First-principles data

## Ag2SnS2Te (Cmc21), +1% uniaxial strain along [100]
r2SCAN results
cell volume per atom: 27 Å^3/atom

## Sn2Rh2Hf (Pmmn, #59)
r2SCAN results
density of states at the Fermi energy including spin-orbit interaction: 0.42 per eV per atom

## Ge3N4(10-10) [P31c] on top of AlAs(110) [F-43m]
r²SCAN+rVV10 results
work of separation per unit area: 2.43 J/m2
shortest nearest-neighbor distance across the interface: 1.83 Å
interface dipole barrier: 0.11 eV

## CsZnAcF6 (Imma)
r2SCAN results
average partial charge on cesium by Bader partitioning: 0.93 e
average partial charge on zinc by Bader partitioning: 1.51 e
average partial charge on actinium by Bader partitioning: 2.48 e
average partial charge on fluorine by Bader partitioning: -0.82 e

## MnCo3Ga2 (P-3m1)
r2SCAN results
shear elastic modulus: 84.5 GPa
Young's modulus of elasticity: 219 GPa
Poisson's ratio: 0.29
crystal density: 8.85 g/cm³
bulk modulus B: 175 GPa
universal anisotropic index: 2.2

## Dy2CoS2O14Te2 (P-1, #2)
r²SCAN+U and HSE06 results
εs: 8

## CoAgTe2 (R-3m, #166)
r²SCAN+rVV10 results
density of states at the Fermi energy including spin-orbit interaction: 0.35 per eV per atom

## Ru3WV4 (Pmmm, #47)
r2SCAN results
B0: 261 GPa

## SnCoMgO4 (Imma, #74)
HSE06 results
ion-clamped dielectric constant: 3.50
optical index n: 1.87
birefringence δ: 0.073
sub-bandgap reflectance: 0.092
clamped-ion polarisability: 8.87 Å³ per formula unit

## Mg5Pd6Si (Cmmm), (010) surface, ending in 2 Mg over 2 Pd
r2SCAN results
γ_surf: 1.1 J/m2

## EuFr2Cl4 (I4/mmm, #139)
r²SCAN+rVV10 results
nearest-neighbour bond length d(Eu–Cl): 2.78 Å
nearest-neighbour bond length d(Fr–Cl): 3.46 Å

## Be2KCsCl6 (C2/c, #15)
r²SCAN+rVV10 results
electron density-of-states effective mass: 0.51 m_e
effective DOS Nc (T = 300 K): 9e+18 per cm³
gap to the next-higher conduction band: 0.34 eV
mh*: 3.3 m_e
valence band DOS mass: 4.4 m_e
Nv at 300 K: 2.3e+20 per cm³

## amorphous Ga0.7Si0.3O1.65 on InGaAs2
r²SCAN with hybrid band edges results
remark: a learned potential made the glass; this method failed its lab check
conduction band step from the semiconductor to the insulator: 1.882 eV
valence band step from the insulator to the semiconductor: 3.63 eV

## InScZnS3 (Cmcm, #63)
r2SCAN results
C44: 2.3 GPa
C55: 34.2 GPa
C66: 13.2 GPa

## PtSiSb (P21/c, #14)
r2SCAN results
C44: 69.4 GPa
C55: 70.5 GPa
C66: 93.8 GPa
C15: 13.9 GPa
C25: -18.0 GPa
C35: -31.2 GPa

## NpLiCsCl6 (P-31c, #163)
HSE06 results
calculated bandgap: 3.8 eV

## Ga5P3Se2S (Pmm2)
r2SCAN results
vibrational Helmholtz free energy at 50 K: 40 meV/atom
vibrational Helmholtz free energy at 100 K: 37 meV/atom
vibrational Helmholtz free energy at 200 K: 21 meV/atom
vibrational Helmholtz free energy at 600 K: -125 meV/atom
vibrational Helmholtz free energy at 1000 K: -342 meV/atom

## CdCuAgSiTe4 (I-4, #82), +2% equibiaxial strain in (110)
r2SCAN results
lowest optical phonon frequency at Γ (imaginary shown as negative): 35.97 cm^-1

## Be5Te3Se2 (I-4m2, #119), I-for-Te substitution, Wyckoff position 4f (0, 0.5, 0.64)
HSE06 results
ε(+/−) − Ev: 2.26 eV
Ec − ε(+/−): 0.40 eV

## Na2KP3O9 (P-1, #2)
r2SCAN results
cell volume per atom: 13 Å^3/atom
experiment: volume 13.45 Å³/atom (diffraction)

## Ti2N2BrCl (Pmm2, #25)
HSE06 results
calculated monolayer band gap: 1.60 eV

## InAs0.75P0.25/In0.5Al0.5As on In0.75Al0.25As(001)
HSE06 with spin–orbit coupling results
conduction band step from the first layer to the second layer: 0.543 eV
valence band step from the second layer to the first layer: 0.151 eV
calculated energy gap of the first layer: 0.555 eV
calculated energy gap of the second layer: 1.25 eV

## P2N6H10S (P21/c)
r²SCAN+rVV10 results
conduction-band effective mass at 10° from the normal to the (001) plane: 0.46 m_e
effective mass of electrons along the crystallographic b axis: 0.47 m_e
me* at 10° from a: 0.51 m_e

## Sb2S3 (antimony trisulfide) (C2/m, #12), Sn-for-Sb substitution, atomic position 4i: 0.13, 0, 0.49
HSE06 results
ε(+/−) − Ev: 0.68 eV
Ec − ε(+/−): 0.93 eV

## Na4TeO5 (P-1, #2)
r2SCAN results
me*: 0.48 m_e

## RuVB2 (Pmc21, #26)
r2SCAN results
shear elastic modulus: 142 GPa
Young's modulus of elasticity: 364 GPa
Poisson's ratio: 0.28
crystal density: 7.72 g/cm³
bulk modulus B: 279 GPa
universal anisotropic index: 0.82

## Pd2PtMg (P4/mmm, #123), +2% equibiaxial strain in (001)
HSE12s results
density of states within about 0.2 eV of the Fermi energy: 0.548 states/eV per atom
average vF: 5.756 10⁵ m/s
energy relative to the unstrained structure: 3.017 meV/atom
mean biaxial stress (tension positive): 1.595 GPa

## SiO2 (silica) (R32, #155), (12-32) surface
r2SCAN results
remark: may be polar
γ_surf: 1.6 J/m2
experiment: SiO2 (phase not stated): mean surface energy 0.307 J/m² (silica)

## Ti2Al2BaO8 (P-3, #147)
r2SCAN results
frequency ω of the strongest infrared-active mode: 747 cm^-1
maximum IR mode intensity: 5246 km/mol
sum of infrared (IR) band intensities: 10435 km/mol
maximum polar LO phonon wavenumber: 1100 cm^-1

## Ca2LaNi2Pt7 (R-3m)
r2SCAN results
calculated bandgap: 0.0 eV

## Rh3RuLa2 (P63/mmc, #194), 99Ru Mössbauer spectrum
r2SCAN results
Ru isomer shift δ (vs. Ru metal): 0.00 mm/s
eQV_zz(Ru): -0.24 mm/s
EFG Vzz (Ru): -3.06 ×10²¹ V/m²
Ru quadrupolar asymmetry parameter ηQ: 0.00

## Ag(001)/quartz-structured GeO2(0001) stack
r²SCAN+rVV10 results
interfacial distance: 2.68 Å